DFT results

| compound | symmetry | case | experiment | functional | result |
|---|---|---|---|---|---|
| MnIrCoSi | Imm2 | - | - | DFT (PBEsol) | lattice constant a 4.092 Å; lattice constant b 4.095 Å; lattice constant c 5.796 Å; density 11.43 g/cm³; mean distance to the nearest neighbour 2.507 Å; mean distance from Si to its 8 nearest neighbours 2.508 Å |
| CoNi$_{3}$Cu$_{2}$ | P3m1 | uniaxial strain ∥ [11$\bar{2}$0]: +2.4% | - | DFT (PBEsol) | lattice constant a 2.463 Å; lattice constant c 12.10 Å; density 9.311 g/cm³; mean distance to the nearest neighbour 2.446 Å; shortest distance from Co to its first shell of neighbours 2.431 Å; longest distance from Co to its first shell of neighbours 2.525 Å |
| InGaSe$_{3}$ | Cc | - | - | DFT (r2SCAN) | lattice constant a 6.984 Å; lattice constant b 12.07 Å; lattice constant c 7.004 Å; density 5.082 g/cm³; mean distance to the nearest neighbour 2.426 Å; β of the conventional cell 111.1 ° |
| Hg3ZnTe4 | Amm2 | As substituting for Te (next to 3 Hg and 1 Zn), 6.25% As | - | DFT (r2SCAN) | lattice constant a 4.525 Å; lattice constant b 9.060 Å; lattice constant c 12.91 Å; mean distance from the doped site to its 4 nearest neighbours 2.533 Å; change in volume per atom -1.805 % |
| CuSn4 | Ccce | +1% uniaxial strain along [010] | - | DFT (PBEsol) | lattice constant a 6.280 Å; lattice constant b 11.94 Å; lattice constant c 6.268 Å; density 7.612 g/cm³; mean distance to the nearest neighbour 2.759 Å; shortest distance from Cu to its first shell of neighbours 2.759 Å |
| Ba$_{2}$BiTaO$_{6}$ | Pmm2 | - | - | DFT (PBEsol) | lattice constant a 4.061 Å; lattice constant b 7.980 Å; lattice constant c 5.380 Å; density 7.244 g/cm³; mean distance to the nearest neighbour 2.127 Å; shortest distance from Bi to another atom 2.197 Å |
| Ca$_{6}$Mg$_{2}$N | Fm$\bar{3}$m | - | - | DFT (r2SCAN) | lattice constant a 10.33 Å; density 1.829 g/cm³; mean distance to the nearest neighbour 2.703 Å |
| ordered TiS$_{0.5}$Te$_{1.5}$ | Pm | Sb-on-Te substitution (site 2 of 3), substitution level 1/12 | - | r2SCAN+D3(BJ) | lattice constant a 6.377 Å; lattice constant b 3.657 Å; lattice constant c 6.457 Å; mean distance from the doped site to its 3 nearest neighbours 2.744 Å; change in volume per atom -1.610 % |
| NiCu6Zn | P4/mmm | - | - | DFT (r2SCAN) | lattice constant a 5.085 Å; lattice constant c 3.571 Å; density 9.087 g/cm³; mean distance to the nearest neighbour 2.517 Å; mean distance from Cu to its 12 nearest neighbours 2.537 Å |
| Ga$_{2}$Al$_{6}$P$_{6}$BiSb | Cm | - | - | DFT (r2SCAN) | lattice constant a 27.30 Å; lattice constant b 3.984 Å; lattice constant c 6.902 Å; density 3.740 g/cm³; mean distance to the nearest neighbour 2.408 Å; β of the conventional cell 104.6 ° |
| Nb$_{2}$FePtSn$_{2}$ | I$\bar{4}$2d | - | - | hybrid DFT (HSE06) | lattice constant a 6.084 Å; lattice constant c 12.06 Å; density 10.04 g/cm³; mean distance to the nearest neighbour 2.588 Å; shortest distance from Sn to its first shell of neighbours 2.592 Å; longest distance from Sn to its first shell of neighbours 3.220 Å |
| CdI2-type VCl2 | P-3m1 | - | a = 3.6, c = 5.84 Å (CdI2 type, 298 K) | r2SCAN-L | lattice constant a 3.561 Å; lattice constant c 6.004 Å |
| α-alane (aluminum trihydride) | - | - | a = 4.449, c = 11.804 Å (powder) | r2SCAN+rVV10 | lattice constant a 4.396 Å; lattice constant c 11.753 Å |
| ZrWSi | Ima2 | - | - | DFT (r2SCAN) | lattice constant a 5.120 Å; lattice constant b 6.286 Å; lattice constant c 6.189 Å; density 10.11 g/cm³; mean distance to the nearest neighbour 2.622 Å |
| argyrodite (Ag$_{8}$GeS$_{6}$) | - | - | a = 15.147, b = 7.469, c = 10.584 Å (powder X-ray diffraction, on the paper's own axes) | PBE+D3 | lattice constant a 15.028 Å; lattice constant b 7.357 Å; lattice constant c 10.522 Å |
| Ba$_{2}$YZrO$_{6}$ | C2/m | - | - | DFT (r2SCAN) | lattice constant a 10.52 Å; lattice constant b 6.069 Å; lattice constant c 6.109 Å; density 5.753 g/cm³; mean distance to the nearest neighbour 2.238 Å; β of the conventional cell 125.4 ° |
| AlBN2 | C222 | Si substituting for B, under +3% of biaxial strain in the (110) plane ({100} on the underlying cubic axes), 25% Si | - | DFT (PBEsol) | lattice constant a 3.990 Å; lattice constant b 4.068 Å; lattice constant c 8.470 Å; mean distance from the doped site to its 4 nearest neighbours 1.789 Å; change in volume per atom 3.829 % |
| Mo6IrCu | Pm-3 | Ag substituting for Cu, 1 in 4 | - | DFT (r2SCAN) | lattice constant a 4.946 Å; mean distance from the doped site to its 12 nearest neighbours 2.831 Å; change in volume per atom 0.984 % |
| Cs2Na2Mg4As3P | I4mm | at 8 GPa | - | DFT (r2SCAN) | lattice constant a 6.015 Å; lattice constant c 15.30 Å; density 3.987 g/cm³; mean distance to the nearest neighbour 2.771 Å; shortest distance from Na to its first shell of neighbours 3.154 Å; longest distance from Na to its first shell of neighbours 3.248 Å |
| stannite Cu$_{2}$ZnSiTe$_{4}$ | - | uniaxial strain ∥ [110]: +3% | unstrained Cu2ZnSiTe4 (stannite, I-42m): density = 5.77 g/cm³ (300 K, X-ray); unstrained Cu2ZnSiTe4 (tetragonal, I-42m): a = 5.98, c = 11.78 Å | hybrid DFT (HSE06) | lattice constant a 6.079 Å; lattice constant c 11.78 Å; density 5.577 g/cm³; mean distance to the nearest neighbour 2.574 Å; shortest distance from Si to its first shell of neighbours 2.544 Å; longest distance from Si to its first shell of neighbours 2.554 Å |
| CdCl2-type nickelous chloride | R$\bar{3}$m | - | a = 3.48 Å | r2SCAN+rVV10 | lattice constant a 3.449 Å; lattice constant c 17.140 Å |
| Ca$_{4}$LaSe$_{5}$ | I4/mmm | - | - | DFT (r2SCAN) | lattice constant a 4.225 Å; lattice constant c 29.91 Å |
| HfFe$_{4}$Al | F$\bar{4}$3m | moments aligned in the same direction | - | DFT (PBEsol) | lattice constant a 6.715 Å; density 9.408 g/cm³; mean distance to the nearest neighbour 2.500 Å |
| AgCu$_{3}$ | C2/m | +2.4% isotropic strain within the (001) plane | - | DFT (r2SCAN) | lattice constant a 8.914 Å; lattice constant b 2.737 Å; lattice constant c 4.453 Å; density 9.422 g/cm³; mean distance to the nearest neighbour 2.562 Å; shortest distance from Ag to its first shell of neighbours 2.613 Å |